Computed values

- ZrSn2S3Se3 [P3m1], P substituting for S (site 3 of 3), 1 in 12: r2SCAN+D3(BJ) unit-cell parameter a 3.763 Å, unit-cell edge length c 17.94 Å, mean dopant-site bond length (CN = 3) 2.585 Å, volume change per atom -0.635 %
- zirconium tantalum carbide (ZrTa3C4) [C2/m], under uniaxial strain of +1.6% in the [100] direction, other dimensions fixed: r2SCAN density of states N(E) averaged over approximately E_F ± 0.2 eV 0.288 states/eV per atom, energy relative to the unstrained structure 4.953 meV atom⁻¹, σ_uniaxial (tensile > 0) 8.721 GPa
- tetragonal strontium titanium oxide, (001) in-plane biaxial strain of -1%: LDA volume per atom 11 Å³/atom [experimental value: unstrained SrTiO3 (I4/mcm): volume = 11.84 Å³/atom (diffraction)]
- SrBi2IrO6 [P21/c]: r2SCAN mean atomic spin moment of iridium including its induced spin density 1 Bohr magnetons
- intermetallic MoCrRh6 [P4/mmm]: r2SCAN local magnetic moment on Mo 0.16 Bohr magnetons, local magnetic moment on Cr 2.87 Bohr magnetons
- silicon(IV) chloride [I-43m], 2 GPa: LDA average electron effective mass 0.76 m₀
- I-42d ZnSnP2(100) on P-4m2 Ga2AsP(001) [zincblende (100)], fit 4: r2SCAN+rVV10 ideal work of adhesion 2.35 J m-2, d_min across the interface 2.35 Å, interface dipole barrier -0.64 eV
- Hf(0001) contact to single-layer MoSi2N4: r2SCAN+rVV10 unrelaxed separation energy per unit area 0.407 J m-2, work function Φ of the contact 4.468 eV, change in E_vac after adding the 2D layer -0.898 eV
- intermetallic VNiPd [Pmmm]: r2SCAN V 3d PDOS per atom integrated over occupied states 3.9, centroid of the occupied V 3d PDOS (E_F = 0) -1.97 eV, Ni 3d PDOS per atom integrated over occupied states 8.8, centroid of the occupied Ni 3d PDOS (E_F = 0) -1.90 eV, Pd 4d PDOS per atom integrated over occupied states 9.2, centroid of the occupied Pd 4d PDOS (E_F = 0) -3.85 eV
- intermetallic MoFeRh6 [P4/mmm]: r2SCAN V_zz(Mo) 0.13 ×10²¹ V/m², EFG asymmetry parameter η at the Mo site 0.00, magnitude of the Mo quadrupole coupling constant 0.072 MHz, highest NQR transition frequency for Mo 0.021 MHz, V_zz(Fe) 0.88 ×10²¹ V/m², EFG asymmetry parameter η at the Fe site 0.00
- zirconium trisulphide [Cmcm], valence-band holes: HSE06+SOC Seebeck coefficient at room temperature and a carrier concentration of 1e+18 cm⁻³ 559 μV/K, Seebeck coefficient at room temperature and a carrier concentration of 1e+19 cm⁻³ 364 μV/K, Seebeck coefficient at room temperature and a carrier concentration of 1e+20 cm⁻³ 190 μV/K, Seebeck coefficient at room temperature and a carrier concentration of 1e+21 cm⁻³ 92 μV/K
- intermetallic La2YSn7 [Cmmm]: r2SCAN DOS at the Fermi level (SOC included) 0.37 per eV per atom
- zinc aluminum sulfide (Zn5Al2S8) [I-4m2]: r2SCAN lowest zone-center optical phonon frequency (negative if imaginary) 66.72 cm^-1, mean κ_lat (T = 300 K) 11.35 W/m·K, κ_L (⊥ c, 300 K) 10.98 W/m·K, c-axis lattice thermal conductivity at room temperature 12.08 W/m·K, average κ_L at room temperature (isotopically pure) 11.78 W/m·K
- rhenium technetium oxide (ReTcO6) [Fm-3m]: r2SCAN ħω_p 5.54 eV, square root of the mean-square Fermi velocity 8.04 ×10⁵ m/s, λ × ρ_0 12.9 ×10⁻¹⁶ Ω m²
- trigonal silver fulminate (AgCNO) [R-3]: r2SCAN mean Bader basin volume V_Bader of Ag 21.5 Å^3, mean Bader basin volume V_Bader of C 12.4 Å^3, mean Bader basin volume V_Bader of O 14.8 Å^3, mean Bader basin volume V_Bader of N 14.6 Å^3
- neodymium telluride (Nd2Te5) [Cmcm]: r2SCAN+rVV10 DOS at the Fermi level (SOC included) 0.17 per eV per atom